1. Cu$_{2}$CdSiTe$_{2}$S$_{2}$ [Fmm2, no. 42]: r²SCAN elastic shear modulus 25 GPa, Young's modulus 66 GPa
2. Sc$_{4}$Ir$_{2}$CuZn [R$\bar{3}$m, no. 166]: r²SCAN elastic shear modulus 47.8 GPa, Young's modulus 128 GPa, Poisson ratio 0.34, ρ$_{calc}$ 8.45 g/cc, bulk modulus 131 GPa, A^U 0.51
3. Pd5Si2 [C2/c]: r²SCAN elastic shear modulus 33.2 GPa, Young's modulus 93.4 GPa, Poisson ratio 0.41, ρ$_{calc}$ 9.49 g/cc, bulk modulus 163 GPa, A^U 2.4
4. CuAl$_{4}$Sb$_{3}$Te$_{2}$ [I$\bar{4}$m2, no. 119]: r²SCAN elastic shear modulus 30 GPa, Young's modulus 76 GPa
5. GaTiTaO$_{6}$ [P4$_{2}$nm, no. 102]: r²SCAN elastic shear modulus 116 GPa, Young's modulus 298 GPa
6. CaAgP$_{3}$O$_{9}$ [P$\bar{1}$, no. 2]: r²SCAN elastic shear modulus 27.0 GPa, Young's modulus 71.3 GPa, Poisson ratio 0.32, ρ$_{calc}$ 3.59 g/cc, bulk modulus 62.1 GPa, A^U 1.3
7. Zr$_{3}$VF$_{15}$ [R$\bar{3}$c, no. 167]: r2SCAN+U elastic shear modulus 60.4 GPa, Young's modulus 153 GPa, Poisson ratio 0.26, ρ$_{calc}$ 4.44 g/cc, bulk modulus 107 GPa, A^U 2.1
8. C$_{14}$H$_{12}$N$_{2}$O$_{4}$Pb [P$\bar{1}$, no. 2]: r2SCAN+rVV10 elastic shear modulus 7.5 GPa, Young's modulus 19.5 GPa, Poisson ratio 0.31, ρ$_{calc}$ 2.47 g/cc, bulk modulus 15.2 GPa, A^U 2.8
9. aragonite-type NdBO$_{3}$: r²SCAN elastic shear modulus 58 GPa, Young's modulus 151 GPa
10. Ti$_{3}$NbO$_{8}$ [P2/m, no. 10]: r2SCAN+U elastic shear modulus 104 GPa, Young's modulus 269 GPa, Poisson ratio 0.29, ρ$_{calc}$ 4.67 g/cc, bulk modulus 217 GPa, A^U 1.4
11. LaNiRuGe2 [I-4m2]: r²SCAN elastic shear modulus 65.5 GPa, Young's modulus 166 GPa, Poisson ratio 0.27, ρ$_{calc}$ 8.15 g/cc, bulk modulus 115 GPa, A^U 0.69
12. Sr$_{2}$InGaO$_{5}$ [Cmc2$_{1}$, no. 36]: r²SCAN elastic shear modulus 60.7 GPa, Young's modulus 154 GPa, Poisson ratio 0.27, ρ$_{calc}$ 5.95 g/cc, bulk modulus 106 GPa, A^U 0.30
13. zinc-blende GeSi: r²SCAN elastic shear modulus 64 GPa, Young's modulus 153 GPa
14. rock-salt CdS [Fm-3m]: r2SCAN+rVV10 elastic shear modulus 40 GPa, Young's modulus 105 GPa; vs experiment: CdS (P63mc): Young's modulus 45 GPa; CdS (hexagonal, P63mc): shear modulus 15 GPa (293 K, polycrystal average from single-crystal data)
15. stannite Ag$_{2}$CdSnSe$_{4}$: r2SCAN+rVV10 elastic shear modulus 11.3 GPa, Young's modulus 31.6 GPa, Poisson ratio 0.40, ρ$_{calc}$ 5.75 g/cc, bulk modulus 52.8 GPa, A^U 1.1; vs experiment: Ag2CdSnSe4 (orthorhombic, Cmc21): density 5.821 g/cm³ (calculated from X-ray cell)
16. CuGeO3 [R-3]: r2SCAN+U elastic shear modulus 25 GPa, Young's modulus 69 GPa
17. Rb$_{3}$AuPb$_{4}$ [Pmmn, no. 59]: r²SCAN elastic shear modulus 7.1 GPa, Young's modulus 18.2 GPa, Poisson ratio 0.29, ρ$_{calc}$ 6.41 g/cc, bulk modulus 13.4 GPa, A^U 1.3
18. Pd$_{5}$AlTe [P4/mmm, no. 123]: r²SCAN elastic shear modulus 44.7 GPa, Young's modulus 121 GPa, Poisson ratio 0.36, ρ$_{calc}$ 9.75 g/cc, bulk modulus 141 GPa, A^U 0.92
19. CsGd(SO4)2 [P-3]: r²SCAN elastic shear modulus 13.0 GPa, Young's modulus 29.5 GPa, Poisson ratio 0.14, ρ$_{calc}$ 3.68 g/cc, bulk modulus 13.4 GPa, A^U 0.67
20. SrRh$_{2}$GaSi [P4/nmm, no. 129]: r²SCAN elastic shear modulus 49.3 GPa, Young's modulus 130 GPa, Poisson ratio 0.32, ρ$_{calc}$ 7.20 g/cc, bulk modulus 124 GPa, A^U 0.20
21. C$_{8}$H$_{16}$N$_{6}$S$_{2}$ [C2/c, no. 15]: r2SCAN+rVV10 elastic shear modulus 6.9 GPa, Young's modulus 17.0 GPa, Poisson ratio 0.23, ρ$_{calc}$ 1.48 g/cc, bulk modulus 10.5 GPa, A^U 1.4
22. hexagonal SmPO$_{4}$: r²SCAN elastic shear modulus 58.4 GPa, Young's modulus 149 GPa, Poisson ratio 0.28, ρ$_{calc}$ 4.53 g/cc, bulk modulus 110 GPa, A^U 0.27; vs experiment: SmPO4 (P21/c): shear modulus 62 GPa (polycrystal), Young's modulus 160 GPa (polycrystal), bulk modulus 127 GPa (polycrystal)
23. AgTe$_{2}$ [Pa$\bar{3}$, no. 205]: r2SCAN+rVV10 elastic shear modulus 17 GPa, Young's modulus 47 GPa
24. Hf$_{6}$PtSe$_{2}$ [P$\bar{6}$2m, no. 189]: r²SCAN elastic shear modulus 61.6 GPa, Young's modulus 161 GPa, Poisson ratio 0.31, ρ$_{calc}$ 13.5 g/cc, bulk modulus 141 GPa, A^U 0.13
25. Zr$_{4}$NbGa$_{3}$ [I4/mcm, no. 140]: r²SCAN elastic shear modulus 55.7 GPa, Young's modulus 145 GPa, Poisson ratio 0.30, ρ$_{calc}$ 7.17 g/cc, bulk modulus 122 GPa, A^U 0.64
26. La2W2O9 [P21/c]: r2SCAN+U elastic shear modulus 50 GPa, Young's modulus 133 GPa
27. Sr$_{2}$PdZn$_{4}$Ga$_{3}$ [P$\bar{4}$m2, no. 115]: r²SCAN elastic shear modulus 27.4 GPa, Young's modulus 71.9 GPa, Poisson ratio 0.31, ρ$_{calc}$ 6.24 g/cc, bulk modulus 64.0 GPa, A^U 0.33
28. PaC [Fm$\bar{3}$m, no. 225]: r2SCAN+rVV10 elastic shear modulus 86 GPa, Young's modulus 223 GPa
29. CrHfNbO$_{6}$ [P4$_{2}$nm, no. 102]: r2SCAN+U elastic shear modulus 107 GPa, Young's modulus 278 GPa, Poisson ratio 0.29, ρ$_{calc}$ 6.77 g/cc, bulk modulus 222 GPa, A^U 1.6
30. TaNi$_{9}$Ga$_{2}$ [P4/mmm, no. 123]: r²SCAN elastic shear modulus 100 GPa, Young's modulus 260 GPa, Poisson ratio 0.30, ρ$_{calc}$ 10.3 g/cc, bulk modulus 216 GPa, A^U 0.72
31. YCo$_{2}$ [P6/mmm, no. 191]: r²SCAN elastic shear modulus 49.5 GPa, Young's modulus 129 GPa, Poisson ratio 0.30, ρ$_{calc}$ 6.51 g/cc, bulk modulus 104 GPa, A^U 0.26
32. Y$_{4}$Ru$_{2}$Zn [R$\bar{3}$m, no. 166]: r²SCAN elastic shear modulus 27.3 GPa, Young's modulus 73.9 GPa, Poisson ratio 0.35, ρ$_{calc}$ 6.49 g/cc, bulk modulus 83.2 GPa, A^U 0.96